Experimental results

Researchers measured BaHfB2O6 (R3c, hexagonal axes, Z = 6, 295 K, diffraction) and found that its unit cell volume is 779.9 Å³.